First-principles data

At the r2SCAN+U level, NiMnP2O7 (C2) shows a Curie–Weiss θ of -7.2 K.
At the PBEsol+DMFT level, barium nickelate (BaNiO₃) (P6₃mc) shows a largest persistent d-electron local moment in the paramagnet of 0.015 Bohr magnetons and a largest instantaneous d-electron local moment of 1.181 Bohr magnetons.
According to HSE06 with spin–orbit coupling, Ag2In2Te3Se (C2) has a 600 K conductivity-to-relaxation-time ratio (undoped) of 0.0012 ×10¹⁸ per Ω m s and a 900 K conductivity-to-relaxation-time ratio (undoped) of 0.031 ×10¹⁸ per Ω m s.
At the r²SCAN level, Rh1 Ru1 Sb2 Sr1 (I-4m2) shows a Sr 4d projected DOS at the Fermi level (states/eV per Sr atom) of 0.38, a Ru 4d projected DOS at the Fermi level (states/eV per Ru atom) of 0.60, a Rh 4d projected DOS at the Fermi level (states/eV per Rh atom) of 0.35, a Sb 5s projected DOS at the Fermi level (states/eV per Sb atom) of 0.049 and a Sb 5p projected DOS at the Fermi level (states/eV per Sb atom) of 0.29.
At the GGA-PBEsol level, La3 Tl1 Zn2 (P-3m1) shows a calculated band gap Eg of 0.00 eV.
According to PET-OMat-S (machine-learned potential), Ga3AlP2Bi2 (Amm2) has a bulk modulus B0 of 51 GPa.
According to r²SCAN, Ag1 Hg1 Mg1 Se4 Tl1 (I-4) has a cell volume per atom of 28.5 Å^3/atom.
At the r²SCAN level, Nb2Ni2Ru (P4/mbm) shows a Nb 4d projected DOS at the Fermi level (states/eV per Nb atom) of 0.69, a Ni 3d projected DOS at the Fermi level (states/eV per Ni atom) of 0.36 and a Ru 4d projected DOS at the Fermi level (states/eV per Ru atom) of 0.49.
According to r²SCAN, In1 N2 Y3 (P6₃/mmc) has an absolute value of the nuclear quadrupole coupling constant of nitrogen of 0.155 MHz and a highest N NQR frequency of 0.117 MHz.
According to r2SCAN+U, the Ca1 Ni3 O4(1 1 1) surface (Pm-3n) (terminated by a half layer of Ca, with Ni₃O₄ beneath) has a directionally averaged tensile surface stress of 0.5 N/m.
According to r2SCAN+rVV10, As4 Fe3 Zn3 (P-4m2) has a cell volume per atom of 18.5 Å^3/atom.
According to r2SCAN+rVV10, Ru₇B₃(10-10) on a MgF₂(100) substrate (remark: this method failed a lab check: work of separation) has a work of separation of 0.692 J/m².
According to a hybrid's calculation of manganese's light (HSE06 ΔSCF on r2SCAN+U's structure, scaled to measurement), Au3 Mg2 O6 Ta1 (C2/m) has a photon energy of Mn(II) emission of 1.45 eV.
At the r2SCAN with HSE06 band edges level, a tantalum dopant on an aluminum site in Al7 B1 N8 (Cm) (4b (0.34 0.24 0.17), allowed μi giving the lowest defect E_form) shows a defect formation energy ΔHD,q (q = +2, EF = EV) of -3.65 eV, a defect formation energy ΔHD,q (q = +1, EF = EV) of -0.42 eV, a defect formation energy ΔHD,q (q = 0, EF = EV) of 3.22 eV, a defect formation energy ΔHD,q (q = -1, EF = EV) of 7.50 eV, a defect formation energy ΔHD,q (q = -2, EF = EV) of 12.60 eV and a defect formation energy ΔHD,q (q = -3, EF = EV) of 17.89 eV.
According to r2SCAN with HSE06 band edges, interstitial nitrogen in N2 O3 Ti3 (Cmcm) (remark: further charges may be stable) has a (3+/-) transition level above the valence band of 1.50 eV and a (3+/-) transition level below the conduction band of 1.23 eV.
At the r²SCAN level, Pd2 Tl1 (Pnma) shows a bulk modulus B0 of 129 GPa.
At the r2SCAN+rVV10 level, B1 F1 Se1 (P3m1) (600 K) shows a phonon thermal conductivity of 6.0 W/m·K, an isotope-pure lattice thermal conductivity (LTC) of 6.0 W/m·K, a lattice thermal conductivity of a polycrystal with 100 nm grains of 3.8 W/m·K, a lattice heat diffusivity of 2.5 mm²/s, a constant-volume heat capacity of 2.36 MJ/(m³ K) and a heat-capacity-weighted mean anharmonic linewidth relative to frequency (%) of 7.2.
At the r²SCAN level, Pd9 Pt1 Y2 (P4/mmm) shows a σ_abs/V for a small spherical nanoparticle in water at λ = 400–700 nm of 13 μm²/μm³ and a σ_abs/V for a small spherical nanoparticle in water at λ = 700–1350 nm of 5.4 μm²/μm³.
At the HSE level, Cd vacancy in CdZn3Se4 (P-4m2) (remark: further charges may be stable) shows a (2+/0) transition level above the valence band of 0.41 eV, a (2+/0) transition level below the conduction band of 1.70 eV, a (0/-) acceptor level above the valence band of 0.48 eV, a (0/-) acceptor level below the conduction band of 1.63 eV, a (-/2-) double acceptor level above the valence band of 0.73 eV and a (-/2-) double acceptor level below the conduction band of 1.38 eV.
According to r²SCAN, Ag1 Ni1 Y4 (F-43m) has a C11 of 90.5 GPa, a C12 of 43.7 GPa and a C44 of 25.6 GPa.
At the GGA-PBEsol level, Cu1 Y1 (P6₃/mmc) (in the YPt lattice) shows a softest optical mode frequency at q = 0 (negative if unstable) of 99.72 1/cm.
At the r2SCAN+U level, U₂(C₂O₄)F₆·2H₂O (C2/c) shows a cell volume per atom of 11.3 Å^3/atom. When it is measured, the volume is 11.22 Å³/atom (293 K, diffraction).
At the SCAN+rVV10 level, Au1 Mg1 Y2 (Fm-3m) shows a formation energy per atom of -0.59 eV per atom.
At the GGA-PBEsol level, F7 In2 K1 (Cmmm) shows a formation energy per atom of -2.60 eV per atom.